Calculated properties

compound & space group & method & bulk modulus [GPa] & experiment \\
\hline
HfZr$_{5}$C$_{6}$ & C2/m, No. 12 & r2SCAN & 233 & - \\
Co$_{3}$PtNi$_{2}$ & P3m1, No. 156 & EAM (force field) & 176 & - \\
MgGeTe$_{2}$ & P4/mmm, No. 123 & vdW-DF-cx & 51 & - \\
AgCu$_{3}$Bi$_{3}$ & I4mm, No. 107 & MACE-MPA-0 (machine-learned potential) & 45 & - \\
chalcopyrite AgGaSe2 & I-42d & SCAN & 59 & bulk modulus = 54.8 GPa (chalcopyrite) \\
Ti$_{5}$CO$_{2}$N$_{2}$ & R$\bar{3}$m, No. 166 & r2SCAN & 252 & - \\
CaPt$_{4}$Ge$_{2}$ & P4$_{2}$/mnm, No. 136 & r2SCAN & 167 & - \\
Ta$_{5}$In$_{3}$ & Cmmm, No. 65 & PBEsol & 166 & - \\
Zr$_{3}$Cu$_{4}$Ga$_{4}$ & Immm, No. 71 & r2SCAN & 135 & - \\
ordered In$_{0.2}$Al$_{0.8}$Sb & I$\bar{4}$, No. 82 & MACE-MPA-0 (machine-learned potential) & 49 & - \\
Ca$_{5}$Sn$_{2}$P$_{6}$ & Pbam, No. 55 & r2SCAN & 55 & - \\
La$_{2}$Zn$_{5}$Pb & Cmcm, No. 63 & r2SCAN & 68 & - \\
Zn$_{3}$Ni$_{13}$O$_{16}$ & Pm$\bar{3}$n, No. 223 & r2SCAN+U & 209 & - \\
PtRh2Cu & Cmmm & PBEsol & 258 & - \\
SrMn23F48 & P1 & r2SCAN+U & 72 & - \\
La$_{3}$VN$_{5}$ & I4/mcm, No. 140 & r2SCAN & 132 & - \\
Ba8IrAu2 & C2/m & r2SCAN+rVV10 & 12 & - \\
Os2ZrSn & Fm-3m & r2SCAN & 232 & - \\
rhombohedral bismuth telluride & R$\bar{3}$m, No. 166 & r2SCAN & 20 & bulk modulus = 28.1 GPa (powder, equation-of-state fit below 3.2 GPa) \\
RhAlF$_{6}$ & R$\bar{3}$, No. 148 & PBEsol & 49 & - \\
ZrCuAg$_{2}$ & Pmm2, No. 25 & r2SCAN & 112 & - \\
Bi$_{4}$Sb$_{2}$Se$_{3}$ & P$\bar{3}$m1, No. 164 & MACE-MPA-0+D3(BJ) (machine-learned potential) & 41 & - \\
Y4GaPTe2 & P2/m & r2SCAN+rVV10 & 69 & - \\
infinite-layer SrCuO2 & P4/mmm & r2SCAN & 124 & - \\